Simulation summary

Task: estimate the r²SCAN+rVV10 result for C$_{8}$H$_{2}$CdCl$_{2}$O$_{4}$ [P2$_{1}$/c].
Answer: effective mass of electrons in the layer plane 3.5 m_0, electron density-of-states effective mass 7.3 m_0, effective density of states at the conduction band edge at 300 K 5e+20 per cm³, gap to the next-higher conduction band 0.00 eV, hole effective mass 7.0 m_0 and in-plane hole effective mass 4.8 m_0

Q: What does HSE give for HgC$_{12}$N$_{6}$H$_{8}$Cl$_{2}$ [P$\bar{1}$]?
A: The theoretical E$_{g}$^dir is 2.56 eV, the theoretical E$_{gap}$ with SO coupling is 2.53 eV and the theoretical lowest direct energy gap with spin–orbit effects is 2.53 eV.

Task: estimate the HSE result for lanthanum dititanate (La$_{2}$Ti$_{2}$O$_{7}$) [Cmc2$_{1}$].
Answer: heat of formation -3.5 eV/atom

Q: What does r²SCAN give for intermetallic ScPtCu$_{2}$ [I4/mmm]?
A: The magnitude of e²qQ/h at the Cu site is 7.11 MHz and the highest Cu NQR frequency is 3.56 MHz.

Q: What does HSE give for SrPb$_{4}$Te$_{5}$ (strontium lead telluride) [Immm]?
A: The theoretical electronic band gap is 1.6 eV.

Q: What does r²SCAN+rVV10 give for YCdZn$_{2}$P$_{3}$ (yttrium cadmium zinc phosphide) [Cmc2$_{1}$]?
A: The total magnetic moment per atom is 0.0 μB/atom.

Task: estimate the r²SCAN result for ilmenite-type sodium metaniobate [R$\bar{3}$].
Answer: static k value 14
Measurements on NaNbO3 (Pbcm) find a static permittivity of 600 (single crystal).

Task: estimate the GGA-PBEsol result for Ga$_{2}$SiGeO$_{6}$ [P31m] (at 6 GPa).
Answer: m$_{e}$* 0.34 m_0

Q: What does HSE give for Rh substituting for Si in ilmenite-type ZnSiO3 [R-3] (1 in 8)?
A: The theoretical max. energy gap near E$_{F}$ is 2.667 eV, the theoretical electronic gap between occupied and empty levels is 1.785 eV, the net spin magnetic moment per cell is 1 μ_B and the maximum local spin moment is 0.708 μ_B.

Task: estimate the vdW-DF2 result for monoclinic Cu$_{6}$Sn$_{5}$.
Answer: shear modulus of a randomly oriented polycrystal 18.2 GPa, tensile modulus (isotropic) 48.8 GPa, effective isotropic Poisson ratio 0.338, elastic stiffness coefficient c$_{11}$ 79.5 GPa, elastic stiffness coefficient c$_{12}$ 38.6 GPa and elastic stiffness coefficient c$_{13}$ 34.9 GPa
Experiment gives it a shear modulus of 32.68 GPa (293 K, from Young's modulus and Poisson's ratio measured in compression), a Young's modulus of 112.3 GPa (η, monoclinic) and a Poisson's ratio of 0.31 (ultrasonic pulse-echo).

Task: estimate the HSE12s+SOC result for PtSi$_{4}$C$_{4}$Sn [P3m1].
Answer: electronic density of states near the Fermi level (within about 0.2 eV) 0.140 states/eV per atom

Q: What does full matrix elements in PBEsol, on HSE06's bands give for zincblende beryllium telluride?
A: The hole mobility calculated with full matrix elements is 780 cm²/(V s).

Q: What does HSE give for GaTeF [Pnnm]?
A: The theoretical E$_{g}$^dir is 3.05 eV, the theoretical E$_{gap}$ with SO coupling is 2.68 eV and the theoretical lowest direct energy gap with spin–orbit effects is 2.79 eV.

Q: What does r²SCAN + spin-orbit coupling give for holes in the valence band of BaPdS$_{2}$ (barium palladium sulfide) [Cmcm] (remark: The undoped crystal's own electrons and holes change the coefficient by 10 μV/K or more up to 10¹⁸ per cm³ at 300 K, up to 10¹⁹ at 600 K and up to 10²⁰ at 900 K, and the second set's often at heavier doping and lower temperature too. Those values, of which some even have their sign reversed, hang on the gap, and on giving electrons and holes the same relaxation time. r2SCAN usually makes a gap too narrow. HSE06 gives these bands a gap of 1.19 eV)?
A: The maximum PF/τ at 300 K is 16 ×10¹⁰ W/(m K² s), the maximum PF/τ at 600 K is 29 ×10¹⁰ W/(m K² s) and the maximum PF/τ at 900 K is 34 ×10¹⁰ W/(m K² s).

Task: estimate the r²SCAN result for BaSr$_{2}$PbTe$_{4}$ (barium strontium lead telluride) [Cmmm].
Answer: total magnetic moment per atom 0.0 μB/atom

Q: What does r²SCAN give for Pd3Se2 [R32]?
A: The real part ε$_{1}$ of the complex permittivity for 633 nm light is -3.9 and the imaginary part of the dielectric function at 633 nm is 16.

Task: estimate the r²SCAN + spin-orbit coupling result for intermetallic CrRh$_{6}$Cu [P4/mmm].
Answer: orbital moment μ$_{L}$ of Cu for spins parallel to the c axis 0.007 μ_B and m$_{L}$(Cu) with spins along the a direction 0.005 μ_B

Q: What does r²SCAN give for Sr$_{4}$PdIr$_{2}$O$_{9}$ (strontium palladium iridium oxide) [P1]?
A: The ΔE(VB1–VB2) is 0.01 eV.

Q: What does r²SCAN+rVV10 give for P63/mmc Hf(0001) on Pm-3m Ti3AlC(100)?
A: The work of separation (WoS) is 3.87 J/m^2, the smallest cross-interface atomic separation is 2.20 Å and the Φ(Hf) − Φ(Ti$_{3}$AlC) is 0.22 eV.

Q: What does revTPSS give for wurtzite BeO [P63mc]?
A: The theoretical max. energy gap near E$_{F}$ is 7.531 eV and the theoretical electronic gap between occupied and empty levels is 7.531 eV.
When it is measured, the band gap is 10.5 eV (wurtzite, approximate value).

Task: estimate the r²SCAN result for K$_{3}$Y(PO$_{4}$)$_{2}$ [P$\bar{3}$m1].
Answer: heat of formation -2.8 eV/atom

Task: estimate the r²SCAN result for FrK2Sc(PO4)2 [P-3m1].
Answer: mean Bader basin volume V$_{Bader}$ of Fr 34.5 Å³, mean Bader basin volume V$_{Bader}$ of K 18.3 Å³, mean Bader basin volume V$_{Bader}$ of Sc 8.4 Å³, mean Bader basin volume V$_{Bader}$ of P 2.7 Å³ and mean Bader basin volume V$_{Bader}$ of O 15.6 Å³

Q: What does rev-vdW-DF2 give for selenium(VI) oxide (SeO$_{3}$) [Ama2]?
A: The m$_{e}$* is 0.59 m_0.

Q: What does r²SCAN give for RbNaTiF$_{6}$ (rubidium sodium titanium fluoride) [P312]?
A: The electron density-of-states effective mass is 39 m_0, the effective density of states at the conduction band edge at 300 K is 6e+21 per cm³, the gap to the next-higher conduction band is 0.00 eV, the density-of-states mass m$_{d}$* for holes is 44 m_0, the N$_{V}$ (300 K) is 7.3e+21 per cm³ and the ΔE(VB1–VB2) is 0.00 eV.

Task: estimate the r²SCAN shifted to the HSE06 gap result for SrTiSi$_{2}$O$_{7}$ [C2].
Answer: index of refraction at 589 nm almost perpendicular to the ab-plane 1.87, refractive index at 589 nm for light polarized along b 1.88 and real part of the refractive index at 589 nm with the electric field 3° off the a axis 1.91

Q: What does GGA-PBEsol give for Li3BO3 [P21/c]?
A: The electronic dielectric constant is 2.69.

Task: estimate the r²SCAN result for intermetallic La$_{6}$Co$_{2}$Ru [C2/m].
Answer: mass density 6.67 g/cm^3

Task: estimate the r²SCAN+rVV10 result for Co$_{2}$TaS$_{3}$ (cobalt tantalum sulfide) [P2$_{1}$/m].
Answer: EFG tensor eigenvalue V$_{zz}$ for Ta -18.8 ×10²¹ V/m², η$_{Q}$(Ta) 0.54, magnitude of e²qQ/h at the Ta site 1440 MHz and highest Ta NQR frequency 299 MHz

Q: What does r²SCAN+rVV10 give for CdHfF$_{6}$ (cadmium hafnium fluoride) [R$\bar{3}$] (at 6 GPa)?
A: The volume is 13 Å³/atom.

Q: What does r²SCAN+rVV10 give for Rb2Mn3S4 [Ibam]?
A: The S a-axis RMS displacement at 298 K is 0.112 Å, the root-mean-square displacement of sulfur atoms along b at 298 K is 0.112 Å and the rms displacement of S along c at 298 K is 0.113 Å.

Q: What does r²SCAN give for Ba$_{3}$SbP [Cmmm]?
A: The r2SCAN gap without SOC is 0.13 eV.

Q: What does GGA-PBEsol give for Mg$_{2}$HgSSe$_{2}$ [P3m1]?
A: The frequency of the lowest Γ-point optical mode (negative values denote imaginary frequencies) is 27.83 cm⁻¹.